Q: What does DFT (r2SCAN) give for Sc2Sr3O5I2 (I4/mmm, No. 139)?
A: The electronic part of the relative permittivity at the r²SCAN level is 3.99.

Q: What does DFT-PBEsol give for NbPdAu (Imm2)?
A: The volume is 16 Å3/atom.

Q: What does DFT (r2SCAN) give for Pb2CsS2F (Cm, No. 8)?
A: The formation energy per atom is -1.4 eV per atom.

Q: What does DFT (r2SCAN) give for cubic CsCdCl3 (Pm-3m) (at 0.5 GPa)?
A: The volume is 29 Å3/atom.
Experimentally, CsCdCl3 (Pm-3m) at ambient pressure has a volume of 28.12 Å³/atom (diffraction).

Q: What does DFT (r2SCAN) give for PtTa2W (P4/mmm, No. 123)?
A: The bulk elastic modulus is 259 GPa.

Task: estimate the PBEsol+DMFT at 600 K result for MnBeCl4 (I-4, No. 82) (double counting: following, kelvin: 600).
Answer: proportion of states on the magnetic ions at the poorer edge of the DMFT band gap, defined as 0 if the gap is absent or set by a broad band 43 % and DMFT lasting moment m averaged over the Mn sites 4.9 μB

Task: estimate the DFT-PBE result for fluorite-type CoSi2 (Fm-3m) (at 4 GPa).
Answer: calculated band gap Eg 0.0 eV

Task: estimate the r2SCAN, from the optical spectrum result for Au3K3Cs (P6_3/m, No. 176).
Answer: plasma frequency of the Drude term 1.38 eV